DFT results

PET-OMAD-S (machine-learned potential) run on dolomite CaMgC2O6 finished: isotropically averaged linear thermal expansion coefficient (TEC) at 300 K = 8.758 ppm/°C, Grüneisen parameter at 300 K = 0.942, molar heat capacity at constant pressure and 300 K = 158.1 J/(mol K), entropy at 298.15 K = 160.5 J/(mol K); vs expt.: linear thermal expansion coefficient 14 10⁻⁶/K (dolomite, ordered, powder, 298 to 1000 K, high P-T synchrotron X-ray diffraction), Grüneisen parameter 1.06 (dolomite, 298 K), heat capacity 157.53 J/(mol K) (dolomite, single crystal, 298 K), standard entropy 155.2 J/(mol K) (298.15 K, evaluated compilation)
a learned potential, quasi-harmonic to first order, at constant pressure, on a structure that the potential relaxed and DFT didn't run on hübnerite (manganese(II) tungstate) (MnWO4) finished: MLIP-predicted specific heat at constant pressure at 300 K = 112.8 J/(mol K); vs expt.: heat capacity 29.4 cal/(mol K) (294 K)